Task: estimate the r2SCAN result for La₄AuN₂ [Cmcm, No. 63].
Answer: volume 23.8 Å³ per atom

Task: estimate the HSE06+SOC result for holes in Cd2As3I [C2/c].
Answer: (PF/τ)_max (300 K, abs(S) ≥ 100 μV/K) 11 ×10¹⁰ W/(m K² s)

Q: What does G0W0+BSE give for MgGaF₅ [C2/c, No. 15]?
A: The exciton binding energy (lowest direct state) is 1.953 eV, the excitation energy of the lowest-lying bright excitonic state is 9.000 eV and the refractive index at 589 nm including excitonic effects is 1.405.

Task: estimate the HSE06 result for LaTi₂CoIr [Cmcm, No. 63].
Answer: bulk modulus 127 GPa

Q: What does r2SCAN give for Sr₆AgAu₅ [Cmmm, No. 65]?
A: The bulk resistivity times mean free path along the axis where the product is largest is 12.6 ×10⁻¹⁶ Ω m².

Q: What does G₀W₀@r2SCAN give for corundum-type indium oxide?
A: The minimum direct G0W0 band gap (r2SCAN starting point) is 3.09 eV and the minimum direct gap minus fundamental gap from G0W0 on top of r2SCAN is 0.04 eV.
Experimentally, In2O3 (Ia-3) has a band gap of 2.95 eV (ceramic, diffuse reflectance).

Task: estimate the r2SCAN result for Zr₂TaPt [P4/mmm, No. 123].
Answer: avg. Bader vol. (Zr) 14.8 Å³, avg. Bader vol. (Ta) 23.0 Å³ and avg. Bader vol. (Pt) 24.5 Å³

Q: What does r2SCAN with HSE06 band edges give for the O vacancy in calcite-type magnesium carbonate?
A: The (2+/+) level relative to the valence band maximum is 2.09 eV, the (2+/+) level's depth below the conduction band minimum is 5.08 eV, the (+/0) level relative to the valence band maximum is 2.84 eV, the (+/0) level's depth below the conduction band minimum is 4.32 eV, the (0/-) level relative to the valence band maximum is 6.25 eV and the (0/-) level's depth below the conduction band minimum is 0.92 eV.

Task: estimate the r2SCAN result for Pt₆In₅B₂ [P-62m, No. 189].
Answer: dNN(Pt–B) 2.19 angstrom and dNN(Pt–In) 2.72 angstrom

Q: What does r2SCAN+SOC give for NbCrNi [Amm2, No. 38]?
A: The spin magnetization μ₀M is 0.14 T.

Task: estimate the r2SCAN result for ordered ScGa₀.₇₅Al₀.₂₅ [Pmm2, No. 25].
Answer: ΔEf -0.61 eV/atom

Task: estimate the HSE06 result for GeMoO₄ [I4₁md, No. 109].
Answer: calculated band gap Eg 0.60 eV

Q: What does r2SCAN+rVV10 give for Ga₃Se₄ [P-43m, No. 215]?
A: The dNN(Ga–Se) is 2.47 angstrom.

Task: estimate the r2SCAN result for the (11-23) surface of Mg₂Pd₃In [R-3m, No. 166].
Answer: E_vac − EF 4.00 eV

Q: What does r2SCAN and HSE06 give for Cu₂Mg₇O₉ [P-1, No. 2]?
A: The vibrational frequency with the highest IR intensity is 424 cm^-1, the absolute infrared intensity of the most intense band is 1913 km/mol, the total infrared intensity is 11100 km/mol and the highest LO frequency of the IR-active modes is 722 cm^-1.

Task: estimate the r2SCAN+rVV10 result for K2U2PuS6 [C2/m].
Answer: volume 29.1 Å³ per atom